[a learned potential, harmonic, at constant volume, on a structure that the potential relaxed and DFT didn't] Ta2NiH2 [I4cm, #108], element: H: harmonic heat capacity at 298 K by a learned potential = 76.5 J/(mol K)
[DFT (PBEsol)] Sc2NiPdSb2 [P-4m2, #115]: mean linear thermal expansion coefficient at 300 K = 9.711 10⁻⁶/K, mean Grüneisen parameter at 300 K = 1.656, heat capacity at constant pressure at 300 K = 142.68 J/(mol K), entropy at 298.15 K = 191.28 J/(mol K)
[PET-OMAD-S (machine-learned potential)] Ca2Pd2Cd [Immm]: lowest optical phonon at the zone centre (negative if imaginary) = 67.61 cm⁻¹, mean linear thermal expansion coefficient at 300 K = 13.67 10⁻⁶/K, mean Grüneisen parameter at 300 K = 1.403, heat capacity at constant pressure at 300 K = 122.70 J/(mol K), entropy at 298.15 K = 201.95 J/(mol K)
[DFT (PBEsol)] KZnAs [P63/mmc]: lowest optical phonon at the zone centre (negative if imaginary) = 45.50 cm⁻¹, mean linear thermal expansion coefficient at 300 K = 20.72 10⁻⁶/K, thermal expansion coefficient across the c axis at 300 K = 8.872 10⁻⁶/K, thermal expansion coefficient along the c axis at 300 K = 44.42 10⁻⁶/K, mean Grüneisen parameter at 300 K = 1.234, heat capacity at constant pressure at 300 K = 73.53 J/(mol K)
[DFT (PBEsol)] cubic strontium fluoride (SrF2) [Fm-3m, #225] (remark: doubtful): mean linear thermal expansion coefficient at 300 K = 18.36 10⁻⁶/K, mean Grüneisen parameter at 300 K = 1.699, heat capacity at constant pressure at 300 K = 69.96 J/(mol K) [experimental value: linear thermal expansion coefficient = 18.04 10⁻⁶/K (CaF2 structure, 298 K, X-ray camera), Grüneisen parameter = 1.65 (high-temperature value, thermal expansion), heat capacity = 69.9 J/(mol K) (polycrystal, cast)]
[PBEsol, quasi-harmonic to first order, at constant pressure] CaLaAlO4 [I4mm, #107]: heat capacity at constant pressure at 300 K by PBEsol = 141.4 J/(mol K)
[PET-OMAD-S (machine-learned potential)] hexagonal-diamond germanium (Ge) [P63/mmc, #194], at 6 GPa: lowest optical phonon at the zone centre (negative if imaginary) = 47.79 cm⁻¹, mean linear thermal expansion coefficient at 300 K = 5.860 10⁻⁶/K, thermal expansion coefficient across the c axis at 300 K = 8.913 10⁻⁶/K, thermal expansion coefficient along the c axis at 300 K = -0.246 10⁻⁶/K, mean Grüneisen parameter at 300 K = 0.872, heat capacity at constant pressure at 300 K = 22.94 J/(mol K) [experimental value: Ge (Fd-3m) at ambient pressure: linear thermal expansion coefficient = 5.9 10⁻⁶/K (295 K), Grüneisen parameter = 0.72 (298 K); Ge (diamond cubic, Fd-3m) at ambient pressure: linear thermal expansion coefficient = 5.75 10⁻⁶/K (298 K); Ge (diamond, Fd-3m) at ambient pressure: linear thermal expansion coefficient = 6 10⁻⁶/K (298 K), heat capacity = 23.2 J/(mol K) (300 K)]
[PBEsol, harmonic] Rb4N5(N3)I2 [Amm2], element: N: ratio of the lowest phonon gap's upper edge to its lower (1 if there is no gap) by PBEsol = 3.86, zero-point energy by PBEsol = 71.9 meV per atom, vibrational entropy at 298 K by PBEsol = 539 J/(mol K), harmonic heat capacity at 298 K by PBEsol = 260 J/(mol K), mean frequency of N's vibrations by PBEsol = 634 cm⁻¹, root-mean-square displacement of N along one axis at 298 K by PBEsol = 0.261 Å
[DFT (PBEsol)] ordered PbMo0.5W0.5O4 [I-4, #82]: mean electronic relative permittivity = 5.306, mean linear thermal expansion coefficient at 300 K = 14.95 10⁻⁶/K, mean Grüneisen parameter at 300 K = 1.495, heat capacity at constant pressure at 300 K = 120.42 J/(mol K), entropy at 298.15 K = 162.42 J/(mol K), long-wavelength refractive index (mean over directions) = 2.303
[DFT (PBEsol)] ordered Sr1.5Ca0.5ZnN2 [Amm2, #38]: mean linear thermal expansion coefficient at 300 K = 12.77 10⁻⁶/K, mean Grüneisen parameter at 300 K = 1.419, heat capacity at constant pressure at 300 K = 109.15 J/(mol K), entropy at 298.15 K = 138.00 J/(mol K)
[DFT (PBEsol)] ZnCu [R-3m]: mean linear thermal expansion coefficient at 300 K = 19.00 10⁻⁶/K, mean Grüneisen parameter at 300 K = 2.414, heat capacity at constant pressure at 300 K = 49.88 J/(mol K), entropy at 298.15 K = 73.96 J/(mol K) [experimental value: ZnCu (Pm-3m): heat capacity = 49.2 J/(mol K) (298 K)]
[a learned potential, quasi-harmonic to first order, at constant pressure, on a structure that the potential relaxed and DFT didn't] Ba2Au3Ge5 [Ibam, #72]: heat capacity at constant pressure at 300 K by a learned potential = 250 J/(mol K)
[PET-OMAD-S (machine-learned potential)] Cr [Im-3m], at 4 GPa: mean linear thermal expansion coefficient at 300 K = 8.374 10⁻⁶/K, mean Grüneisen parameter at 300 K = 1.991, heat capacity at constant pressure at 300 K = 22.32 J/(mol K), entropy at 298.15 K = 22.30 J/(mol K) [experimental value: Cr (Im-3m) at ambient pressure: linear thermal expansion coefficient = 6.2 10⁻⁶/K (273 to 373 K), standard entropy = 23.66 J/(mol K) (298.15 K); Cr (bcc, Im-3m) at ambient pressure: Grüneisen parameter = 1.5, heat capacity = 23.9 J/(mol K) (298 K)]
[PBEsol, harmonic] ordered LiI0.5Cl0.5 [P-4m2, #115]: ratio of the lowest phonon gap's upper edge to its lower (1 if there is no gap) by PBEsol = 1.78, zero-point energy by PBEsol = 35.7 meV per atom, vibrational entropy at 298 K by PBEsol = 70.2 J/(mol K)
[r2SCAN, harmonic, at constant volume] Co2NiBe3 [P-3m1, #164]: harmonic heat capacity at 298 K by r2SCAN = 113.4 J/(mol K)
[PET-OMAD-S (machine-learned potential)] beryllium chloride (BeCl2) [P3121, #152]: entropy at 298.15 K = 81.12 J/(mol K) [experimental value: BeCl2 (phase not stated): standard entropy = 82.68 J/(mol K) (298.15 K)]
[r2SCAN+rVV10, harmonic, at constant volume] Ba3MgS3Cl2 [P63/mcm, #193]: harmonic heat capacity at 298 K by r2SCAN = 213.3 J/(mol K)
[DFT (PBEsol)] BeO [P42/mnm]: lowest optical phonon at the zone centre (negative if imaginary) = 181.4 cm⁻¹, heat capacity at constant pressure at 300 K = 26.30 J/(mol K), entropy at 298.15 K = 14.840 J/(mol K) [experimental value: BeO (P63mc): heat capacity = 25.52 J/(mol K) (298 K), standard entropy = 13.8 J/(mol K) (298 K)]
[DFT (PBEsol)] rock-salt lead telluride (PbTe), at 1 GPa: mean linear thermal expansion coefficient at 300 K = 15.52 10⁻⁶/K, mean Grüneisen parameter at 300 K = 1.847, heat capacity at constant pressure at 300 K = 50.58 J/(mol K), entropy at 298.15 K = 106.46 J/(mol K) [experimental value: PbTe (Fm-3m) at ambient pressure: linear thermal expansion coefficient = 19.8 10⁻⁶/K (298 K), Grüneisen parameter = 2 (approximate value); PbTe (NaCl type, Fm-3m) at ambient pressure: heat capacity = 50.7 J/(mol K) (300 K); PbTe (altaite, Fm-3m) at ambient pressure: standard entropy = 110 J/(mol K) (298.15 K)]
[r2SCAN, harmonic, at constant volume] Zr3Sn [Pm-3m, #221]: harmonic heat capacity at 298 K by r2SCAN = 96.4 J/(mol K)
[a learned potential, harmonic, on a structure that the potential relaxed and DFT didn't] hexagonal gadolinium oxide (Gd2O3): ratio of the lowest phonon gap's upper edge to its lower (1 if there is no gap) by a learned potential = 1, zero-point energy by a learned potential = 53.5 meV per atom, vibrational entropy at 298 K by a learned potential = 120.5 J/(mol K) [experimental value: Gd2O3 (Ia-3): standard entropy = 150.6 J/(mol K) (298.15 K, low-temperature calorimetry)]
[PET-MAD, harmonic (on a structure that the potential relaxed and DFT didn't)] NaZr2Zn6 [P6/mmm, #191]: ratio of the lowest phonon gap's upper edge to its lower (1 if there is no gap) by a learned potential = 1, zero-point energy by a learned potential = 26.7 meV per atom, vibrational entropy at 298 K by a learned potential = 330.3 J/(mol K), harmonic heat capacity at 298 K by a learned potential = 215.1 J/(mol K)
[PBEsol, quasi-harmonic to first order, at constant pressure, with the electrons' part, if any] YZn2Ga6P8 [R-3m, #166]: heat capacity at constant pressure at 300 K by PBEsol = 384 J/(mol K)
[PBEsol, quasi-harmonic to first order, at constant pressure] thorium germanate (ThGeO4) [I41/amd, #141]: heat capacity at constant pressure at 300 K by PBEsol = 116.4 J/(mol K)
[PET-OMAD-S (machine-learned potential)] MoPt2-type VPt2 [Immm]: lowest optical phonon at the zone centre (negative if imaginary) = 108.2 cm⁻¹, mean linear thermal expansion coefficient at 300 K = 8.222 10⁻⁶/K, mean Grüneisen parameter at 300 K = 2.324, heat capacity at constant pressure at 300 K = 72.12 J/(mol K), entropy at 298.15 K = 101.64 J/(mol K)
[r2SCAN, quasi-harmonic to first order, at constant pressure, with the electrons' part, if any] BaB2C5 [C2, #5]: heat capacity at constant pressure at 300 K by r2SCAN = 92.8 J/(mol K)
[r2SCAN, quasi-harmonic to first order, at constant pressure] LaB2C2 [P4/mbm, #127]: heat capacity at constant pressure at 300 K by r2SCAN = 73.5 J/(mol K)
[a learned potential, harmonic, on a structure that the potential relaxed and DFT didn't] LiTa3Au2H4 [P4/mmm, #123], element: H: ratio of the lowest phonon gap's upper edge to its lower (1 if there is no gap) by a learned potential = 2.23, zero-point energy by a learned potential = 112.1 meV per atom, vibrational entropy at 298 K by a learned potential = 248 J/(mol K), mean frequency of H's vibrations by a learned potential = 1285 cm⁻¹
[PBEsol, harmonic, at constant volume] L12 yttrium trialuminide (YAl3) [Pm-3m, #221], element: Al: harmonic heat capacity at 298 K by PBEsol = 90.8 J/(mol K)
[PET-MAD, harmonic (on a structure that the potential relaxed and DFT didn't)] CsInGeTe4 [I222], element: In: ratio of the lowest phonon gap's upper edge to its lower (1 if there is no gap) by a learned potential = 1.09, zero-point energy by a learned potential = 18.8 meV per atom, vibrational entropy at 298 K by a learned potential = 348.6 J/(mol K), harmonic heat capacity at 298 K by a learned potential = 169.4 J/(mol K), mean frequency of In's vibrations by a learned potential = 116 cm⁻¹, root-mean-square displacement of In along one axis at 298 K by a learned potential = 0.191 Å
[r2SCAN, harmonic] CeTaC2 [C2/m, #12]: ratio of the lowest phonon gap's upper edge to its lower (1 if there is no gap) by r2SCAN = 1.47, zero-point energy by r2SCAN = 58.7 meV per atom, vibrational entropy at 298 K by r2SCAN = 88.8 J/(mol K)
[DFT (PBEsol)] wurtzite zinc telluride (ZnTe), at 1.5 GPa: lowest optical phonon at the zone centre (negative if imaginary) = 36.88 cm⁻¹, mean linear thermal expansion coefficient at 300 K = 6.148 10⁻⁶/K, thermal expansion coefficient across the c axis at 300 K = 6.011 10⁻⁶/K, thermal expansion coefficient along the c axis at 300 K = 6.420 10⁻⁶/K, mean Grüneisen parameter at 300 K = 0.720, heat capacity at constant pressure at 300 K = 48.10 J/(mol K) [experimental value: ZnTe (F-43m) at ambient pressure: heat capacity = 49.52 J/(mol K) (298.15 K, adiabatic calorimetry); ZnTe (cubic, F-43m) at ambient pressure: linear thermal expansion coefficient = 8.4 10⁻⁶/K (single crystal); ZnTe (sphalerite, F-43m) at ambient pressure: linear thermal expansion coefficient = 8.19 10⁻⁶/K (300 K); ZnTe (zincblende, F-43m) at ambient pressure: linear thermal expansion coefficient = 8 10⁻⁶/K, Grüneisen parameter = 0.07 (low-temperature limit, from thermal expansion)]